Task: estimate the BEEF-vdW result for HfVC (space group Pmn2<sub>1</sub>).
Answer: cell volume per atom 13.6 A^3/atom

Task: estimate the PBEsol result for TaWCoAl<sub>6</sub> (space group P2).
Answer: cell volume per atom 14.9 A^3/atom

Task: estimate the optPBE-vdW result for FeNiAg<sub>2</sub> (space group P4mm).
Answer: cell volume per atom 14.9 A^3/atom

Task: estimate the r2SCAN+U result for LaCrSbO<sub>6</sub> (space group Cc).
Answer: cell volume per atom 13.3 A^3/atom

Task: estimate the r2SCAN0 result for PrLuSe<sub>3</sub> (space group Cmcm).
Answer: cell volume per atom 26.3 A^3/atom
In the lab, it shows a volume of 25.67 Å³/atom (193 K, diffraction).

Task: estimate the LDA result for BaMg2Cu2 (space group I4/mmm) (+1.5% uniaxial strain along [001]).
Answer: cell volume per atom 21.9 A^3/atom

Task: estimate the r2SCAN result for ScNiIn (space group Pmma).
Answer: cell volume per atom 17.8 A^3/atom

Task: estimate the vdW-DF3-opt1 result for ZrTi3S7Se (space group P3m1).
Answer: cell volume per atom 19.7 A^3/atom

Q: What does r2SCAN give for Zr<sub>2</sub>AlC MAX phase?
A: The cell volume per atom is 17.4 A^3/atom.

Task: estimate the r2SCAN result for MgMnCr<sub>4</sub>Se<sub>8</sub> (space group F-43m).
Answer: cell volume per atom 21.8 A^3/atom

Task: estimate the MACE-MPA-0 (machine-learned potential) result for Cr<sub>2</sub>Rh<sub>3</sub> (space group I4/mmm).
Answer: cell volume per atom 13.4 A^3/atom

Task: estimate the HSE06 result for HgCd<sub>3</sub>GeTe<sub>6</sub> (space group C2).
Answer: cell volume per atom 35.3 A^3/atom

Task: estimate the PBEsol result for Rb<sub>2</sub>Ag<sub>2</sub>SeTe (space group P-6m2) (under biaxial strain of -3% in the (10-10) plane).
Answer: cell volume per atom 29.9 A^3/atom

Task: estimate the r2SCAN+rVV10 result for K<sub>2</sub>GeSeTe (space group P2<sub>1</sub>/m).
Answer: cell volume per atom 35.3 A^3/atom

Q: What does vdW-DF3-opt2 give for hP12-WB2 (space group P63/mmc)?
A: The cell volume per atom is 9.2 A^3/atom.
Experimentally, WB2 (P63/mmc) has a volume of 8.91 Å³/atom (diffraction).

Q: What does r2SCAN+rVV10 give for BeIn<sub>2</sub>Se<sub>4</sub> (space group I-4)?
A: The cell volume per atom is 25.1 A^3/atom.

Q: What does r2SCAN give for WP4 (space group C2/c)?
A: The cell volume per atom is 16.3 A^3/atom.

Task: estimate the LAK result for Sc<sub>2</sub>HfNbGe<sub>2</sub> (space group P-4m2).
Answer: cell volume per atom 20.4 A^3/atom

Q: What does r2SCAN+rVV10 give for Y6CuSb2 (space group P-62m)?
A: The cell volume per atom is 27.2 A^3/atom.

Task: estimate the HSE06 result for ScAu4 (space group I4/m).
Answer: cell volume per atom 17.7 A^3/atom

Task: estimate the r2SCAN result for HfTiSi<sub>4</sub> (space group C2/m).
Answer: cell volume per atom 15.0 A^3/atom

Task: estimate the r2SCAN+rVV10 result for BiScTe<sub>3</sub> (space group C2/m).
Answer: cell volume per atom 32.7 A^3/atom

Task: estimate the r2SCAN+rVV10 result for Sb<sub>4</sub>Te<sub>3</sub>Se<sub>3</sub> (space group Cm).
Answer: cell volume per atom 30.1 A^3/atom

Q: What does PBEsol give for ZrTi<sub>5</sub>S<sub>8</sub> (space group Cmmm) (-1.5% [001] uniaxial strain)?
A: The cell volume per atom is 16.4 A^3/atom.